Simulation summary

compound	space group	case	functional	remark	result	experimental value
α-BeO	-	boron–boron complex (B_Be–B_Be)	HSE06 hybrid DFT	B_Be–B_Be(-6) has rearranged away from the named sites; some electrons of B_Be–B_Be(-6) may be the host's own; B_Be–B_Be(-6) may not be converged	binding energy (positive means attraction) for B_Be[3−] + B_Be[3−] → (B_Be-B_Be)[6−] 1.42 eV	-
SrCuTeO5	#15	-	r2SCAN meta-GGA	-	electron DOS mass mde 6.1 m0; effective density of states in the conduction band at room temperature 3.8e+20 cm^-3; energy separation to the next conduction band of the same spin 0.00 eV; hole mass 7.2 m0; valence band DOS mass 8.7 m0; Nv at room temperature 6.4e+20 cm^-3	-
Th6AsP2S3	#12	-	r2SCAN meta-GGA	-	N(EF) with SOC 0.54 per eV per atom	-
BaAlOsO6	P312	-	r2SCAN shifted to the HSE06 gap	-	theoretical absorption onset energy minus bandgap 0.09 eV; direct optical absorption onset E_onset at 10 μm⁻¹ 2.39 eV; 589 nm absorption coefficient due to k-conserving transitions 8.4 per μm; ideal solar cell efficiency η (thickness L = 0.5 μm, direct absorption) 19.8 %	-
Ca3Si4	Immm	-	r2SCAN meta-GGA	-	real part of the dielectric function at 633 nm 3.3; ε2 at 633 nm 5.0	-
Ni4AuN	#15	-	r2SCAN meta-GGA	-	resistivity–mean free path product along the worst axis 19.1 ×10⁻¹⁶ Ω m²	-
NbSe2Br2	#12	-	r2SCAN+rVV10	-	formation energy relative to the convex hull 0.0 meV per atom; cohesive energy (E_coh) 3.93 eV/atom; density 5.30 g cm⁻³	-
β-Al2Te3	#14	-	r2SCAN+rVV10	-	effective mass of electrons 0.84 m0	-
BaC2 (10-1)	#15	top layer C, then Ba, from the bulk band edges	r2SCAN meta-GGA	-	E_vac − E_CBM 2.34 eV	-
ZrTi4N2	#166	-	r2SCAN meta-GGA	-	volume 13.9 A^3/atom	-
Cs2TlSb3As4	P212121	(102) surface	r2SCAN+rVV10	-	surface energy 0.21 J/m²	-
KScCl4	#60	-	r2SCAN+rVV10	-	Sc quadrupolar coupling constant CQ (absolute value) 7.13 MHz; highest NQR transition frequency for Sc 1.52 MHz	-
GaSeF	Pnnm	-	r2SCAN and r2SCAN+rVV10	-	highest LO frequency of the IR-active modes 640 1/cm	-
Co4NiAl3	P4mm	-	DFT (PBEsol)	-	net spin moment 0.61 μB/atom	-
SbP2	#12	-	r2SCAN+rVV10	-	Sb 5s partial density of states at the Fermi level per eV per Sb atom 0.019; Sb 5p partial density of states at the Fermi level per eV per Sb atom 0.20; P 3p partial density of states at the Fermi level per eV per P atom 0.020	-
Br	#166	-	HSE06+D3	doubtful: two programs disagree under rVV10	theoretical energy band gap 2.17 eV	-
Nb3GeB	#63	-	r2SCAN meta-GGA	-	Im ε_inter at ħω = 3 eV 17; Im ε_inter at ħω = 5 eV 11	-
Ga2Sb2Te5Se	#1	-	PET-OMat-S (machine-learned potential)	-	bulk elastic modulus 16 GPa	-
YSe	#194	-	r2SCAN meta-GGA	metallic, and in good metals electrons carry most of the heat	bulk/shear modulus ratio 1.85; longitudinal elastic wave velocity (vl) 4.99 km/s; transverse sound velocity 2.80 km/s; average acoustic velocity 3.11 km/s; Debye temperature θD 321 K; theoretical minimum κL 0.71 W/m-K	-
ZrGaMg2	#139	on the lattice of ZrGaAl2	vdW-DF2	-	density of electronic states g(E) within roughly 0.2 eV on either side of the Fermi level 0.881 states/eV per atom; mean magnitude of the group velocity on the Fermi surface 3.732 10⁵ m/s	-
SrAu5	#216	-	r2SCAN meta-GGA	-	ħω_p (directional average) 4.356 eV; direction-averaged ρλ 20.99 10⁻¹⁶ Ω m²	-
GeSi2O6	#15	-	r2SCAN meta-GGA	-	bulk elastic modulus 25 GPa	-
TeSe	#59	-	r2SCAN+rVV10	-	reflectivity (450 nm) 36 %; reflectivity (550 nm) 42 %; reflectivity (633 nm) 41 %; reflectivity (650 nm) 41 %	-
two-layer LuSe3	-	-	r2SCAN+rVV10	-	normal stiffness 64.7 GPa/nm; ks 15.1 GPa/nm; vertical gap between the layers' outermost atomic centres 3.530 angstrom	-
α-Si3N4	-	carbon at an interstitial site (C_i)	r2SCAN with HSE06 band edges	-	no-phonon line energy for electron trapping by the defect in charge state -1 3.11 eV; Franck–Condon relaxation energy on electron trapping by the -1 charge state 1.88 eV; luminescence band maximum for radiative capture of an electron by the defect with charge -1 1.23 eV; emission linewidth at room temperature for electron capture by the -1 charge state 0.92 eV	-
orthorhombic ZnSb	-	-	r2SCANh	-	aggregate shear modulus 36.9 GPa; E_iso 90.9 GPa; isotropic transverse contraction ratio 0.233; elastic stiffness coefficient c11 104 GPa; elastic stiffness coefficient c12 33.1 GPa; elastic stiffness coefficient c13 32.7 GPa	shear modulus 32.2 GPa (at 300 K, from ultrasonic elastic constants), Young's modulus 80.6 GPa (single crystal, 300 K, Hill average of ultrasonic elastic constants), Poisson's ratio 0.253 (single crystal, 300 K, Hill average of ultrasonic elastic constants)
KSeH	#11	-	r2SCAN+rVV10	-	E_form -0.82 eV/atom	KSeH (R-3m): formation enthalpy -35.9 kcal/mol (298 K)
Sc2Ti3Si4	#14	-	r2SCAN meta-GGA	-	net spin moment 0.00 μB/atom	-
La3InO3	#12	neutral carbon at an interstitial site (C_i), 28-atom cell	DFT (PBEsol)	doubtful: it relaxed to a cell whose proportions differ from the given one's by over 8%	density of electronic states g(E) within roughly 0.4 eV on either side of the Fermi level 0.301 states/eV per atom	-
Sn2TeSe6	#12	-	r2SCAN+SOC	The undoped crystal's own electrons and holes change the coefficient by 10 μV/K or more up to 10¹⁹ per cm³ at 600 K and up to 10²⁰ at 900 K, and the second set's often at heavier doping and lower temperature too. Those values, of which some even have their sign reversed, hang on the gap, and on giving electrons and holes the same relaxation time. r2SCAN usually makes a gap too narrow. HSE06 gives these bands a gap of 0.58 eV	Seebeck coefficient S of the undoped material in its most conductive direction at room temperature -339 uV/K; Seebeck coefficient S of the undoped material in its most conductive direction at 600 K -204 uV/K; Seebeck coefficient S of the undoped material in its most conductive direction at 900 K -149 uV/K; intrinsic thermopower along the second most conductive direction at room temperature 179 uV/K; intrinsic thermopower along the second most conductive direction at 600 K 69 uV/K; intrinsic thermopower along the second most conductive direction at 900 K 25 uV/K	-
GaAs	-	-	HSE06+SOC	-	thermoelectric power of the undoped crystal at 900 K -491 uV/K	-
InGaN2	#160	-	optB88-vdW	-	volume 14.1 A^3/atom	-